Computed values

Crystal  Symmetry  System  Method  Remark  Result  experimental value
AlB3N4  Imm2  -  GFN1-xTB (tight binding)  doubtful: it relaxed to a cell whose proportions differ from the given one's by over 8%  calculated E_g 0.6 eV  -
AuSb8  P-3m1  wavelength: 633, thickness: 10  PBEsol, from the optical spectrum  -  plasma frequency of the conduction electrons 4.23 eV  -
WTiN  R3m  -  DFT (LDA)  -  E_f -1.2 eV atom⁻¹  -
Mg2Pd2Sn  R-3m  pH: 7  a Pourbaix diagram (r²SCAN, with tabulated energies of ions and oxides)  -  ΔG_pbx (pH 7, 1.23 V) 3.55 eV atom⁻¹; fraction of non-O, non-H atoms dissolved or released as gas at pH 7 and 1.23 V 40 %; volume ratio of oxygen-containing solid products to the parent phase at pH 7 and 1.23 V 1.0  -
Y2Se3S  Pc  -  DFT-HSE06  -  calculated E_g 1.0 eV  -
Cs6Cr5S8  I4mm  -  DFT-r2SCAN  -  E_f -1.1 eV atom⁻¹  -
Ge:Ga (60 nm, 2×10¹⁹ cm⁻³) on Ge:As (1×10¹⁶ cm⁻³) annealed for 0.15 s at 750 °C  -  -  r²SCAN solubilities by mass action, with pair-diffusion equations  -  electrically active surface concentration 2.00 10¹⁹ cm⁻³  -
Rb2La2ZnTe5  C2/m  -  r²SCAN+rVV10  -  E_f -1.5 eV atom⁻¹  -
Tl4SnSe3  I4/mcm  -  r²SCAN+rVV10  -  density 8.77 g/cm^3; energy relative to competing phases 34 meV/atom; cohesive energy per atom 3.03 eV atom⁻¹; total density of states (TDOS) at E_F 0.00 per eV per atom  Tl4SnSe3 (P4/ncc): density = 8.25 g/cm³ (directly measured)
cupric selenide  P6_3mc  -  DFT-PBEsol  -  electron-phonon resistivity at 300 K 24 μΩ cm  -
W3Ru  Pm-3m  at the lattice parameters of W3Ni  DFT-PBEsol  -  DOS near E_F (about ±0.2 eV) 0.904 states/eV per atom; avg. Fermi velocity v_F 6.325 10⁵ m/s; free-carrier plasma energy averaged over all directions 8.875 eV; (ρλ)_avg over directions 4.619 10⁻¹⁶ Ω m²  -
WMo  Cmmm  -  MACE-MPA-0 (machine-learned potential)  -  frequency of the lowest Γ-point optical mode (negative values denote imaginary frequencies) 155.8 cm^-1  -
CuGaSe2, doped with 10^16 cm⁻³ Be, grown at 950 °C with anion share 0.5 and copper share 1  -  -  Ours   (r²SCAN)  -  E_A − E_V 0.0408 eV; chemical-potential supersaturation -1.31 eV  -
GaAl2PN2  P3m1  -  DFT-PBEsol  -  average volume per atom 14 Å^3/atom  -
Na3BiO4  Pmn2_1  -  DFT-r2SCAN  -  E_f -1.4 eV atom⁻¹  Na3BiO4 (P2/c): formation enthalpy = -288 kcal/mol, or -1.56 eV/atom (298 K)
Ca2Cu2Ga  Immm  -  DFT-r2SCAN  -  density 4.49 g/cm^3; energy relative to competing phases -12 meV/atom; cohesive energy per atom 3.26 eV atom⁻¹; total density of states (TDOS) at E_F 0.419 per eV per atom  -
AlB2-type tantalum diboride  -  -  DFT-PBEsol  -  average volume per atom 9 Å^3/atom  volume = 8.81 Å³/atom (diffraction)
Gd2SnS2I4  P-3m1  -  r²SCAN+rVV10  -  density 5.30 g/cm^3; energy relative to competing phases 1 meV/atom; cohesive energy per atom 4.20 eV atom⁻¹  -
ScGaN2  P3m1  under biaxial strain of -1% in the (0001) plane  DFT-PBEsol  -  calculated smallest direct gap 2.440 eV  -
W2Re3B2  C2/c  -  DFT-r2SCAN  -  shear elastic modulus 139.7 GPa; modulus of elasticity 372 GPa  -
thallium monofluoride  Pbcm  -  vdW-DF-cx  -  density 8.82 g/cm^3; energy relative to competing phases -197 meV/atom  density = 8.23 g/cm³ (277 K)
YOs2  Fd-3m  -  DFT-r2SCAN  -  average volume per atom 18 Å^3/atom  -
Si3C2Sn  I-4m2  -  PET-OMat-S (machine-learned potential)  -  E_f 0.2 eV atom⁻¹  -
fluorite calcium difluoride  -  -  DFT-PBEsol  -  bulk elastic modulus 87 GPa  bulk modulus = 86.3 GPa (fluorite, 298 K, adiabatic)